Calculated properties

C12H8F2OS [P-1, No. 2]; r2SCAN+rVV10; volume: 10 Å³/atom; vs experiment: volume 10.34 Å³/atom (150 K, diffraction)
ErAuAg4 [F-43m]; HSE06 (remark: not the ground state); volume: 20 Å³/atom